## ZnGeN2 (space group I-42d)
PET-OMat-S+D3(BJ) (machine-learned potential) results
mean atomic volume: 11.5 A^3/atom
lab value: ZnGeN2 (Pna21): volume = 11.40 Å³/atom (diffraction)

## zircon-type TmVO4
DFT (r2SCAN) results
crystallographic density Dx: 6.15 g/cm3
formation energy with respect to competing phases: -151 meV atom⁻¹

## α-Nb3Br8
r2SCAN+rVV10 results
magnetization M: 0.00 μ_B/atom

## C8H6CuN3 (space group P21/c)
r2SCAN+rVV10 shifted to the HSE06 gap results
refractive index in the long-wavelength limit: 2.04
optical dielectric constant: 4.16
refractive index n (λ = 589 nm): 2.22
Δn (long-wavelength limit): 0.118
589 nm birefringence: 0.133
threshold energy for direct absorption of 1 per micrometer: 2.63 eV

## ordered ZrPtSn0.5Si0.5 (space group R3m)
hybrid DFT (HSE06) results
a-axis lattice constant: 4.400 Å
c-axis length: 21.61 Å
crystallographic density Dx: 9.894 g/cm3
mean distance to the closest neighbouring atom: 2.633 Å
average bond length from Sn to its 4 closest atoms: 2.735 Å

## NaCe2N3 (space group Immm)
DFT (r2SCAN) results
average electron effective mass: 18.00 m₀

## wurtzite BP (space group P63mc), interstitial H
r2SCAN with HSE06 band edges results
remark: further charges may be stable
no-phonon line energy for electron trapping by the defect in charge state +1: 0.95 eV
classical barrier for electron capture by multiphonon emission at a center of charge +1: 0.00 eV

## RbYS2 (space group P63/mmc), +2.25% isotropic strain within the (10-10) plane
hybrid DFT (HSE06) results
computed minimum vertical band gap: 4.024 eV
strain energy: 7.637 meV atom⁻¹
average of the two in-plane principal stresses (tension taken as positive): 1.923 GPa

## CaYCu2 (space group Amm2)
DFT (r2SCAN) results
plasma frequency: 3.80 eV
rms Fermi velocity ⟨v_F²⟩^(1/2): 4.58 ×10⁵ m/s
resistivity–mean free path product (ρλ): 17.0 ×10⁻¹⁶ Ω m²
lowest plasma frequency ωp: 3.06 eV
ωp,max: 4.37 eV
ρλ along the most favorable axis: 13.3 ×10⁻¹⁶ Ω m²

## Hf3C2As(0001) slab (space group P63/mmc)
DFT (r2SCAN) results
Ead of F using r²SCAN: -2.825 eV

## CsKPdCl4 (space group Pmmm)
DFT (LDA) results
E_f: -1.71 eV per atom

## Hg2Cu2S3Te (space group Cm)
PBEsol+D3 results
remark: doubtful: it includes the strain energy of another functional's geometry
E_f: -0.16 eV per atom

## Cu6Zn (space group R-3)
DFT (r2SCAN) results
plasma frequency: 8.62 eV
rms Fermi velocity ⟨v_F²⟩^(1/2): 10.7 ×10⁵ m/s
resistivity–mean free path product (ρλ): 7.27 ×10⁻¹⁶ Ω m²
lowest plasma frequency ωp: 8.60 eV
ωp,max: 8.63 eV
ρλ along the most favorable axis: 6.92 ×10⁻¹⁶ Ω m²

## PuZrF7 (space group P21)
DFT (r2SCAN) results
convex hull distance ΔE_hull: 48 meV atom⁻¹
cohesive energy (E_coh): 5.74 eV per atom
crystallographic density Dx: 5.13 g/cm3
formation energy per atom including spin-orbit coupling: -4.048 eV per atom

## ZrSnTe4 (space group Cmc21)
TM results
computed minimum vertical band gap: 0.329 eV

## Bi4SnS7 (space group P-3m1), S vacancy, Wyckoff position 2d (1/3, 2/3, 0.92)
DD-RSH-CAM results
remark: further charges may be stable
(+2/+1) defect level above the top of the valence band: 0.97 eV
(+2/+1) defect level below the bottom of the conduction band: 0.00 eV
(+1/0) defect level above the top of the valence band: 0.97 eV
(+1/0) defect level below the bottom of the conduction band: 0.00 eV

## Mg4PtGa3 (space group Pmm2)
DFT (r2SCAN) results
total DOS at the Fermi energy calculated with SOC: 0.31 per eV per atom

## Rb2LiLa(BO3)2 (space group P21/c)
DFT (r2SCAN) results
electron effective mass me* at 8° from the (001) normal: 0.54 m₀
electron effective mass along b: 0.64 m₀
conduction-band effective mass at 8° from the a axis: 0.67 m₀

## InAsO4 (space group I41/a)
DFT (r2SCAN) results
mh (∥ ab): 3.2 m₀
c-axis hole mass mh,c: 13 m₀

## YGe3 (space group I4/mmm), on the lattice of YSi3
DFT (r2SCAN) results
mean distance to the closest neighbouring atom: 2.683 Å
average distance from the Ge site to its 5 nearest neighbors: 2.628 Å

## MoPt6Al (space group P4/mmm)
DFT (r2SCAN) results
mean atomic volume: 15.1 A^3/atom

## C4H5GdN2O7S (space group P21/c)
r2SCAN+rVV10 results
Bader volume averaged over Gd sites: 14.1 Å3
Bader volume averaged over C sites: 7.9 Å3
Bader volume averaged over O sites: 16.0 Å3
Bader volume averaged over N sites: 13.9 Å3
Bader volume averaged over H sites: 3.5 Å3
Bader volume averaged over S sites: 3.5 Å3

## NiNb2O6 (space group Pbcn), on the r2SCAN+U structure
r2SCAN with its own U and V results
Ni spin moment: 1.77 Bohr magnetons

## PbZnVO4(OH) (space group Pnma)
DFT (r2SCAN) results
band gap pressure coefficient: -35.3 meV/GPa
computed slope of Eg versus the natural logarithm of volume: 3.02 eV
computed rate of change of the minimum vertical gap with the natural logarithm of volume: 3.02 eV
B: 85.5 GPa